DFT results

We ran r2SCAN meta-GGA on MnCu3Se2S2 in Cmm2, orthorhombic and found that its calculated least direct gap is 0.15 eV. When cobalt zirconium sulfide (CoZr2S4) in Cm, monoclinic is calculated with HSE06 hybrid DFT, the calculated least direct gap is 0.99 eV. When copper chromium oxide (CuCr4O12) in C2, monoclinic is calculated with HSE06 hybrid DFT, the calculated least direct gap is 1.67 eV. When PbFeO4B in Pnma, orthorhombic is calculated with HSE06 hybrid DFT, the calculated least direct gap is 3.52 eV and the calculated band gap with spin-orbit coupling is 3.49 eV. We ran HSE06 hybrid DFT on YSe2H in Pmn21, orthorhombic and found that its calculated least direct gap is 2.78 eV, its calculated band gap with spin-orbit coupling is 2.28 eV and its calculated least direct gap with spin-orbit coupling is 2.63 eV. When tungsten molybdenum nitride (WMoN4) in Pmmn, orthorhombic is calculated with r2SCAN meta-GGA, the calculated least direct gap is 1.55 eV. We ran HSE06 hybrid DFT on cesium cobalt vanadium fluoride (CsCoVF6) in P-1, triclinic and found that its calculated least direct gap is 3.62 eV. We ran HSE06 hybrid DFT on Sc2PuBr6 in C2/m and found that its calculated least direct gap is 0.63 eV. When LiAg2MnCl6 in P1 is calculated with r2SCAN+U, the calculated least direct gap is 0.28 eV. We ran HSE06 hybrid DFT on rubidium silver tin bromide (Rb2AgSnBr5) in Cmc21, orthorhombic and found that its calculated least direct gap is 3.19 eV, its calculated band gap with spin-orbit coupling is 2.97 eV and its calculated least direct gap with spin-orbit coupling is 3.11 eV. We ran HSE06 hybrid DFT on rubidium zinc arsenide (RbZn4As3) in R-3m, rhombohedral and found that its calculated least direct gap is 0.63 eV, its calculated band gap with spin-orbit coupling is 0.52 eV and its calculated least direct gap with spin-orbit coupling is 0.52 eV. Measurements on RbZn4As3 (P4/mmm) find a band gap of 0.58 eV (polycrystal, Arrhenius fit of intrinsic resistivity above 595 K). We ran HSE06 hybrid DFT on sodium hexatitanate in C2/m, monoclinic and found that its calculated least direct gap is 4.70 eV, its density is 3.53 g/cm³ and its energy above competing phases is -8 meV/atom. In the lab, it shows a band gap of 3.5 eV (powder). We ran HSE06 hybrid DFT on potassium manganese zirconium sulfide (K2MnZr2S6) in C2/m, monoclinic and found that its calculated least direct gap is 2.14 eV. When gadolinium tantalum chloride (GdTa6Cl18) in R-3, rhombohedral is calculated with r2SCAN+rVV10, the calculated least direct gap is 1.42 eV and the calculated band gap with spin-orbit coupling is 0.22 eV. We ran HSE06 hybrid DFT on rhombohedral lead metaniobate in R3m, rhombohedral and found that its calculated least direct gap is 4.04 eV and its calculated band gap with spin-orbit coupling is 3.97 eV. When magnesium mercury telluride (MgHg3Te4) in P-43m, cubic is calculated with HSE06 hybrid DFT, the calculated least direct gap is 0.70 eV. When strontium tin arsenide (Sr14Sn3As12) in R3, rhombohedral is calculated with r2SCAN+rVV10, the calculated least direct gap is 1.24 eV and the calculated band gap with spin-orbit coupling is 1.16 eV. We ran HSE06 hybrid DFT on perovskite ErLaO3 (remark: 4f levels left out) and found that its calculated least direct gap is 6.40 eV. We ran r2SCAN+rVV10 on rubidium cerium sulfide (RbCeS2) in R-3m, rhombohedral and found that its calculated least direct gap is 0.82 eV. We ran HSE06 hybrid DFT on β-Zr2N2S and found that its calculated least direct gap is 2.61 eV, its density is 5.59 g/cm³ and its energy above competing phases is -177 meV/atom. We ran r2SCAN+rVV10 on strontium silver bromide (Sr2AgBr5) in C2/c, monoclinic and found that its calculated least direct gap is 2.83 eV. When C13H13ClN4O6 in P-1 is calculated with HSE06 hybrid DFT, the calculated least direct gap is 3.42 eV and the calculated band gap with spin-orbit coupling is 3.39 eV. We ran HSE06 hybrid DFT on CuCdSe2O6 in P21/c, monoclinic and found that its calculated least direct gap is 4.02 eV. When tin tungsten sulfide (Sn5W2S13) in P312, trigonal is calculated with HSE06+D3, the calculated least direct gap is 0.66 eV, the density is 5.26 g/cm³ and the energy above competing phases is 57 meV/atom.